First-principles data

Calculations on cubic Mg4P6N12Se (space group I-43m) with r2SCAN+SOC yield a r2SCAN gap with the coupling of 5.52 eV.
With r2SCAN+SOC, we obtain for rhombohedral Cs4RbK3F8 (space group R-3m) a r2SCAN gap with the coupling of 6.31 eV.
With r2SCAN+SOC, we obtain for monoclinic Na3Sc2AlSe6 (space group C2/m) a r2SCAN gap with the coupling of 1.50 eV.
Calculations on hexagonal potassium hexafluorogermanate (space group P63mc) with r2SCAN+SOC yield a r2SCAN gap with the coupling of 7.32 eV.
Calculations on monoclinic Li2PbGeSe4 (space group Cm) with r2SCAN+SOC yield a r2SCAN gap with the coupling of 1.39 eV.
With r2SCAN+SOC, we obtain for monoclinic Ba2GaGeP (space group P21/m) a r2SCAN gap with the coupling of 0.14 eV.
Calculations on cubic magnesium orthosilicate (space group Fd-3m) with r2SCAN+SOC yield a r2SCAN gap with the coupling of 5.96 eV. Experiment gives Mg2SiO4 (forsterite, Pnma) a band gap of 8.4 eV (single crystal).
With r2SCAN+SOC, we obtain for monoclinic Fr2Tl3Cl5 (space group C2/m) a r2SCAN gap with the coupling of 3.08 eV.
With r2SCAN+SOC, we obtain for monoclinic C13H13N3O2 (space group P21) a r2SCAN gap with the coupling of 3.72 eV.
Calculations on orthorhombic RbLa2AgS4 (space group Cmcm) with r2SCAN+SOC yield a r2SCAN gap with the coupling of 1.84 eV.
Calculations on triclinic RbHg2InF8 (space group P-1) with r2SCAN+SOC yield a r2SCAN gap with the coupling of 2.56 eV.
With r2SCAN+SOC, we obtain for triclinic C26H32Cl4N4O2Pt (space group P-1) a r2SCAN gap with the coupling of 1.88 eV.
Calculations on rhombohedral SrCa2TeO6 (space group R-3) with r2SCAN+SOC yield a r2SCAN gap with the coupling of 4.12 eV.
Calculations on stannite-type copper magnesium tin sulfide with r2SCAN+SOC yield a r2SCAN gap with the coupling of 0.60 eV. In experiments on Cu2MgSnS4 (I-42m), the band gap is 1.6 eV.
Calculations on Mg2TeSe (space group R3m) with r2SCAN+SOC yield a r2SCAN gap with the coupling of 2.15 eV.
Calculations on trigonal SrHf(AsO4)2 (space group P-3) with r2SCAN+SOC yield a r2SCAN gap with the coupling of 4.63 eV.
With r2SCAN+SOC, we obtain for monoclinic RbLiSnSe2 (space group C2/m) a r2SCAN gap with the coupling of 1.46 eV.
With r2SCAN+SOC, we obtain for NaCl5 (space group Cm) a r2SCAN gap with the coupling of 2.01 eV.
Calculations on monoclinic Cu2C5NH4SBr (space group Pc) with r2SCAN+SOC yield a r2SCAN gap with the coupling of 1.63 eV.
Calculations on rhombohedral silicon phosphide (space group R-3m) with r2SCAN+SOC yield a r2SCAN gap with the coupling of 0.72 eV. Measurements on SiP (Cmc21) find a band gap of 1.71 eV.
Calculations on monoclinic Ba2CaPbSe4 (space group P2/m) with r2SCAN+SOC yield a r2SCAN gap with the coupling of 2.14 eV.
With r2SCAN+SOC, we obtain for C20H44N4NiO4P2S4 (space group P-1) a r2SCAN gap with the coupling of 1.84 eV.
Calculations on rhombohedral beryllium sulfide (space group R3m) with r2SCAN+SOC yield a r2SCAN gap with the coupling of 3.57 eV. Measurements on BeS (F-43m) find a band gap of 5.5 eV.
With r2SCAN+SOC, we obtain for monoclinic Y(SH)2Cl (space group P21/m) a r2SCAN gap with the coupling of 2.61 eV.